Calculated properties

[r2SCAN meta-GGA] ordered Si0.25Ge0.75O2 in C2/m: lowest optical phonon at the zone centre (negative if imaginary) = 183.2 cm⁻¹, mean lattice thermal conductivity at 300 K = 35.99 W/(m K), mean lattice thermal conductivity at 300 K with a single isotope of each element = 37.61 W/(m K)
[r2SCAN meta-GGA] Sr2Zn4GeSi3 in P-4m2: density of states within about 0.2 eV of the Fermi level = 0.187 states/eV per atom
[GLLB-SC] Hg2 Mg1 Te6 Zn3 in P3m1: hole mass (harmonic mean over directions) = 0.181 m_e
[r2SCAN meta-GGA] ordered CuGeS0.5Se1.5 in Cmmm, on the lattice of Sn2Ge2SSe3: mean distance to the nearest neighbour = 2.558 Å, mean distance from the Cu site to its 6 nearest neighbours = 2.844 Å
[r2SCAN meta-GGA] Ge1 In1 La3 in Fmmm: log moment slope with log volume = 5.10, hydrostatic bulk modulus = 46.7 GPa
[r2SCAN+SOC] Al1 Ga1 In1 Sb3 in Imm2, mobile electrons (remark: The undoped crystal's own electrons and holes change the coefficient by 10 μV/K or more up to 10¹⁸ per cm³ at 900 K, and the second set's often at heavier doping and lower temperature too. Those values hang on the gap, and on giving electrons and holes the same relaxation time. r2SCAN usually makes a gap too narrow. HSE06 gives these bands a gap of 0.72 eV): Seebeck coefficient at 600 K (doping 1e+18 per cm³) = -354 μV/K, Seebeck coefficient at 600 K (doping 1e+19 per cm³) = -244 μV/K, Seebeck coefficient at 600 K (doping 1e+20 per cm³) = -152 μV/K
[rev-vdW-DF2] As5 Ga1 in Cc, at 6 GPa: reflectance at 589 nm = 73.33 %, refractive index at 589 nm = 3.021, extinction coefficient at 589 nm = 5.398, refractive index at 193 nm = 0.923, extinction coefficient at 193 nm = 2.316
[r2SCAN meta-GGA] ordered SrMg0.5Zn1.5Pd2 in P-4m2: shear modulus = 24.9 GPa, Young's modulus = 67.3 GPa, Poisson ratio = 0.35, density = 6.80 g/cm³, hydrostatic bulk modulus = 75.6 GPa, universal anisotropy index = 0.29
[r2SCAN meta-GGA] O4 Sn1 Zr1 in P2/c: shear modulus = 79.3 GPa, Young's modulus = 208 GPa
[r2SCAN meta-GGA] Lu1 Pt1 Sn1 in F-43m: net magnetic moment = 0.00 μB per atom
[r2SCAN meta-GGA] Mg2RhSi in P63/mmc: volume = 16.7 Å³ per atom
[r2SCAN+rVV10] RbNaCdCl4 in P21/m: hole mass (along b) = 0.55 m_e, hole mass (at 10° from [101]) = 41 m_e
[r2SCAN+rVV10] ordered CdTe0.2S0.8 in I-4m2: field gradient Vzz (Te) = 15.2 ×10²¹ V/m², field gradient's asymmetry (Te) = 0.00
[r2SCAN, Reuss's bound at 300 K] As48 Pd7 Ru9 in R-3: Reuss bulk modulus at 300 K by r2SCAN = 117.3 GPa
[r2SCAN meta-GGA] Mg4 Pt1 Sn3 in P4/mmm: plasma frequency = 7.89 eV, rms Fermi velocity = 11.7 ×10⁵ m/s, resistivity times mean free path = 10.0 ×10⁻¹⁶ Ω m², lowest plasma frequency = 5.29 eV, highest plasma frequency = 8.91 eV, resistivity times mean free path along best axis = 8.31 ×10⁻¹⁶ Ω m²
[HSE06 hybrid DFT] Ba3 Mo1 O6(11-1) slab in C2/m, O termination above BaMoO2, from the bulk band edges: surface electron affinity = 2.42 eV
[DFT (PBEsol)] Al6 As1 P5 in C222: lowest optical phonon at the zone centre (negative if imaginary) = 107.2 cm⁻¹, mean lattice thermal conductivity at 300 K = 39.32 W/(m K), mean lattice thermal conductivity at 300 K with a single isotope of each element = 39.32 W/(m K), mean electronic relative permittivity = 8.516, long-wavelength refractive index (mean over directions) = 2.918
[r2SCAN+rVV10] tetragonal Bi2O2Se(101) on rhombohedral Bi2Te3(0001): work of separation = 0.32 J/m², shortest distance across = 3.31 Å
[r2SCAN+SOC] C4H6AgN3O3S in P-1, mobile electrons: Seebeck coefficient at 300 K (doping 1e+18 per cm³) = -602 μV/K, Seebeck coefficient at 300 K (doping 1e+19 per cm³) = -404 μV/K, Seebeck coefficient at 300 K (doping 1e+20 per cm³) = -212 μV/K, Seebeck coefficient at 300 K (doping 1e+21 per cm³) = -51 μV/K
[r2SCAN+rVV10] non-crystalline La24.3Si13.1O62.6 (remark: a learned potential made the glass): density = 5.146 g/cm³, Young's modulus = 78.467 GPa, mean coordination of the cations = 5.977, mean bond length = 2.294 Å, formation energy = -3.525 eV/atom
[r2SCAN+rVV10] chalcopyrite In0.5Ga0.5Sb, at 600 K: lattice thermal conductivity = 5.9 W/(m K), isotopically pure lattice thermal conductivity = 5.9 W/(m K), lattice thermal conductivity in 100 nm grains = 2.7 W/(m K), lattice thermal diffusivity = 4.5 mm²/s, isochoric heat capacity = 1.31 MJ/(m³ K), heat capacity weighted anharmonic linewidth percent of frequency = 1.9
[r2SCAN meta-GGA] F5 Hf1 Li1 in C2/c: mean Bader basin volume (Li) = 3.1 Å³, mean Bader basin volume (Hf) = 9.8 Å³, mean Bader basin volume (F) = 17.9 Å³
[r2SCAN meta-GGA] Ba2Sr5Ca5 in C2/m: volume = 52.3 Å³ per atom
[r2SCAN meta-GGA] Y2AuGe2 in C2/m: nearest neighbours (Au–Ge) = 2.59 Å, nearest neighbours (Ge–Ge) = 2.59 Å, nearest neighbours (Y–Ge) = 2.98 Å
[PET-OMat-S (machine-learned potential)] B1 zinc monoselenide, +3% biaxial strain in the (001) plane: lowest optical phonon at the zone centre (negative if imaginary) = -90.00 cm⁻¹
[r2SCAN meta-GGA] Bi1 Ca5 Si2 in I4/mcm: elastic constant (C11) = 90.1 GPa, elastic constant (C12) = 21.9 GPa, elastic constant (C13) = 23.3 GPa, elastic constant (C33) = 64.7 GPa, elastic constant (C44) = 34.8 GPa, elastic constant (C66) = 38.0 GPa
[r2SCAN meta-GGA] cubic Laves phase titanium diberyllide: net magnetic moment = 0.42 μB per atom
[r2SCAN+D3(BJ)] tetragonal zinc diphosphide, -2.25% uniaxial strain along [001]: mean electronic relative permittivity = 9.066, long-wavelength refractive index (mean over directions) = 3.011 [experiment: unstrained ZnP2 (P41212): refractive index 3.28 (single crystal, at 632.8 nm, in the basal plane, 293 K)]
[DFT (PBEsol)] Lu5 S4 Sc1 Se4 in P1: volume = 22.3 Å³ per atom
[HSE06 hybrid DFT] monoclinic zirconium oxide in P21/c, defect pair of Sr incorporated on the Zr sublattice and Ca incorporated on the Zr sublattice (Sr(Zr)–Ca(Zr)): binding energy (positive if they attract) (Fermi level at mid-gap) = -0.60 eV, binding energy (positive if they attract) (Fermi level at the conduction band's bottom) = -0.60 eV
[r2SCAN meta-GGA] Cd2 Ga1 Pd1 in P63/mmc: plasma frequency = 6.27 eV, rms Fermi velocity = 10.8 ×10⁵ m/s, resistivity times mean free path = 14.3 ×10⁻¹⁶ Ω m², lowest plasma frequency = 3.80 eV, highest plasma frequency = 7.19 eV, resistivity times mean free path along best axis = 11.3 ×10⁻¹⁶ Ω m²
[DFT (PBEsol)] Co1 Fe1 Ni1 Pt1(100) slab in I-4m2, 5.5 Å film: density of states within about 0.2 eV of the Fermi level = 1.199 states/eV per atom, spin polarisation near the Fermi level = -62.65 %, largest spin moment on one atom = 3.061 μB